First-principles data

Within HSE06 hybrid DFT, TaRhAu2 (P4/mmm) (remark: doubtful: it includes the strain energy of another functional's geometry) is found to have a ΔH_f of 0.0 eV atom⁻¹.

Within r2SCAN+rVV10, CdPt₂Rb₂ (R3̄m, rhombohedral) is found to have a ΔH_f of -0.2 eV atom⁻¹.

Within r2SCANh, Dy₃Ga₅O₁₂ garnet is found to have a ΔH_f of -2.9 eV atom⁻¹.

Fe₂Ba₂LiN₃ (C2/c, monoclinic) was studied in r2SCAN meta-GGA, where its ΔH_f equals -0.7 eV atom⁻¹.

Within r2SCAN meta-GGA, VBaN₃ (P2₁/m, monoclinic) is found to have a ΔH_f of -1.0 eV atom⁻¹.

Within optB86b-vdW, Fe₂As₂O₇ (C2/m, monoclinic) (remark: doubtful: it includes the strain energy of another functional's geometry) is found to have a ΔH_f of -1.2 eV atom⁻¹.

Mo₂Ta (P4/mmm, tetragonal) was studied in HSE06 hybrid DFT (remark: doubtful: it includes the strain energy of another functional's geometry), where its ΔH_f equals -0.2 eV atom⁻¹.

Within r2SCANh, SnTi₂O₆ (P4₂/mnm, tetragonal) is found to have a ΔH_f of -2.8 eV atom⁻¹.

Within MACE-MPA-0 (machine-learned potential), Ni5AuSn2 (Amm2) is found to have a ΔH_f of -0.1 eV atom⁻¹.

Within vdW-DF2, Al₂In₆O (Fm3̄m, cubic) is found to have a ΔH_f of -0.1 eV atom⁻¹.

Within PET-OMat-S (machine-learned potential), TlInSn2Bi2 (P1) is found to have a ΔH_f of 0.0 eV atom⁻¹.

Within r2SCAN meta-GGA, NaCl-type samarium monosulfide (4f in valence) is found to have a ΔH_f of -2.5 eV atom⁻¹. Experimentally, SmS (Fm-3m) has a formation enthalpy of -430.9 kJ/mol (298 K).